Simulation summary

tetragonal Tl2ZnMnBr6 (I4, tetragonal) / HSE06 / theoretical least direct gap 3.37 eV / theoretical band gap with spin-orbit coupling 3.32 eV
Mn2O(PO4) (P-1) / HSE06 / theoretical least direct gap 1.81 eV
monoclinic K2MoBr5Cl (C2, monoclinic) / HSE06 / theoretical least direct gap 1.26 eV
tetragonal SrH2Br4 (I-42d, tetragonal) / HSE06 / theoretical least direct gap 5.39 eV / theoretical band gap with spin-orbit coupling 5.32 eV
TlBiSi2O6 (C2/c) / HSE06 / theoretical least direct gap 4.15 eV
Sr2NI (R-3m) / HSE06 / theoretical least direct gap 2.89 eV
α-PbO2-type germanium dioxide (Pbcn, orthorhombic) / HSE06 / theoretical least direct gap 3.98 eV [lab value: GeO2 (rutile, P42/mnm): band gap = 4.68 eV (10 K, optical absorption)]
monoclinic Rb3Na2OsO6 (C2/m, monoclinic) / HSE06 / theoretical least direct gap 1.29 eV
rhombohedral CsLiCuP (R3m, rhombohedral) / HSE06 / theoretical least direct gap 0.22 eV / theoretical band gap with spin-orbit coupling 0.21 eV / theoretical least direct gap with spin-orbit coupling 0.21 eV
orthorhombic lithium thioindate (Pna2_1, orthorhombic) / r2SCAN+D4 / theoretical least direct gap 2.79 eV [lab value: band gap = 3.57 eV (298 K)]
InGaSeS2 (Cmc21) / GW (G0W0@r2SCAN) / theoretical least direct gap 2.81 eV / quasiparticle weight at valence top 0.77 / quasiparticle weight at conduction bottom 0.80 / theoretical band gap with spin-orbit coupling 2.64 eV / theoretical least direct gap with spin-orbit coupling 2.76 eV
monoclinic BaCuAsSe3 (P2_1/m, monoclinic) / HSE06 / theoretical least direct gap 0.88 eV / theoretical band gap with spin-orbit coupling 0.77 eV / theoretical least direct gap with spin-orbit coupling 0.84 eV